Computed values

Compound; Symmetry; Theory; Lattice constant a [Å]; Lattice constant b [Å]; Lattice constant c [Å]; Cell angle β [degrees]; lab value
Pt₅Se₄; P2₁/c, No. 14; PBE0; 6.605; 4.618; 11.159; 101.84; a = 6.584, b = 4.602, c = 11.1 Å (single crystal, X-ray diffraction, on the paper's own axes)